First-principles data

At the HSE06 hybrid DFT level, orthorhombic Pa₂Mo₂O₁₁ (protactinium molybdenum oxide) (space group Pmm2) shows a computed direct band gap of 3.12 eV.
At the DFT (PBEsol) level, hexagonal Nb₂CGa (space group P6₃/mmc) (on the lattice of Nb2CP) shows an average nearest-neighbor distance of 2.283 Å and an average distance from the Ga site to its 6 nearest neighbors of 2.608 Å.
At the r²SCAN with independent particles and HSE06's gap, at 589 nm level, Sb16O23 (space group P-421m) (gap: HSE06, wavelength: 589, thickness: 500) shows a sub-direct-gap refractive index n(589 nm) of 2.22 and an optical birefringence at λ = 589 nm (provided ħω is below the direct bandgap) of 0.061.
At the r2SCAN meta-GGA level, tetragonal Ti-Ta-Al compound Ti₂TaAl₅ (space group P4/mmm) shows a ΔE_f of -0.40 eV atom⁻¹.
At the r²SCAN+rVV10 level, tetragonal MgInGaTe₄ (magnesium indium gallium telluride) (space group I-4) shows a ΔE_f of -0.59 eV atom⁻¹.
According to PBEsol+DMFT at 600 K with a fixed double counting, orthorhombic Mn-Cu compound MnCu (space group Pnma) (double counting: fixed, kelvin: 600) has a minimum of the magnetic-ion character at the VBM and at the CBM (DMFT, 0 if gapless or if the gap is set by a wide band) of 0.0 %.
According to rVV10, Ga2TeSe (space group P-6m2) (at 1 GPa) has a computed VBM–CBM gap of 0.00 eV. Experiment gives GaTe0.5Se0.5 (alloy, monoclinic, C2/m) a band gap of 1.8 eV (nanostructure, photoluminescence).
At the r²SCAN+rVV10 level, orthorhombic Cs₄Br₉Cl₃ (space group Pmn2₁) shows a magnetic moment of 0.00 Bohr magnetons per atom.
According to r²SCAN+rVV10, orthorhombic RbNaZnTe₂ (rubidium sodium zinc telluride) (space group Cccm) has a minimum optical phonon frequency at q = 0 of 34 cm⁻¹ and a maximum zone-center phonon frequency with LO-TO splitting of 223 cm⁻¹.
At the DFT (PBEsol) level, MgCdZn4O6 (space group P2/m) (+1.6% biaxial strain in the (001) plane, other dimensions held) (remark: doubtful) shows a directional harmonic mean hole mass ⟨1/m_h*⟩⁻¹ of 0.726 mₑ.
According to DFT-LDA, SiGe7 (space group P-43m) has a ΔE_mix vs. Fd-3m Ge and Fd-3m Si of 6.713 meV per atom.
At the r2SCAN meta-GGA level, NaTlF4 (space group P3) shows a ΔE_f of -2.37 eV atom⁻¹.
At the r²SCAN+rVV10 level, tetragonal Cs₂NiI₂Br₄ (space group I4/mmm) shows a magnetic moment of 0.00 Bohr magnetons per atom.
At the HSE06 hybrid DFT level, rhombohedral Ba₂LaTaO₆ (barium lanthanum tantalum oxide) (space group R-3) shows a computed VBM–CBM gap of 5.19 eV.
According to DFT (PBEsol), rhombohedral K₃Au₃P₂ (potassium gold phosphide) (space group R-3m) (temperature: 600, doping: 19) has an electron conductivity effective mass at 600 K and a carrier concentration of 10¹⁹ cm⁻³ of 0.37 mₑ, a N_v*K* (n-type, 10¹⁹ cm⁻³, 600 K) of 6.8, a peak thermoelectric power factor (PF) for electrons along the most favorable axis at 600 K with a constant relaxation time of 10 fs of 63.9 μW/(cm K²), a hole conductivity effective mass at 600 K and a carrier concentration of 10¹⁹ cm⁻³ of 0.87 mₑ, a N_v*K* for 10¹⁹ holes/cm³ at T = 600 K of 5.6 and a best-axis power factor S²σ at optimal hole doping at 600 K for a relaxation time of 10 fs of 55.0 μW/(cm K²).
At the r2SCAN meta-GGA level, NiMnS2 (space group R3m) shows a magnetic moment of 0.76 Bohr magnetons per atom.
At the r²SCAN+rVV10 level, tetragonal TlAg₂AlSe₄ (thallium silver aluminum selenide) (space group I-4) shows a magnetic moment of 0.00 Bohr magnetons per atom.
At the HSE (33% exact exchange) defect energies in mass action level, SnSe with Na impurities at 10^20.25 cm⁻³, grown at 495 °C under conditions corresponding to 0.7 on a scale from anion-poor (0) to anion-rich (1) shows a log₁₀ of the free-hole density n_h in cm⁻³ of 20.20 and a supersaturation expressed as a chemical potential difference of 0.237 eV.
According to r2SCAN meta-GGA, orthorhombic Pb₂IF₃ (space group Cmcm) has a magnetic moment of 0.00 Bohr magnetons per atom.
At the r2SCAN meta-GGA level, hexagonal K₆CdTe₄ (potassium cadmium telluride) (space group P6₃mc) shows an electronic contribution to the dielectric constant of 3.95.
At the PET-OMAD-S (machine-learned potential) level, monoclinic HfTi₃Si₂Ge₂ (space group Pm) (remark: without LO-TO splitting) shows a top zone-centre optical mode of 391 cm⁻¹.
At the r2SCAN meta-GGA level, rhombohedral Cs₃Ru₂O₈ (cesium ruthenium oxide) (space group R-3m) shows a cell volume per atom of 21.1 A^3/atom.
According to DFT (PBEsol), orthorhombic InGaAlP₃ (indium gallium aluminum phosphide) (space group Imm2) has a computed VBM–CBM gap of 1.42 eV.
According to r2SCAN meta-GGA, orthorhombic NaVO₂(OH)₂ (space group Fdd2) has a self-trapping energy E_ST for electrons of 1.33 eV, a separation between the self-trapped electron level and the bottom of the conduction band of 3.57 eV and a V-centered electron polaron level depth of 3.57 eV.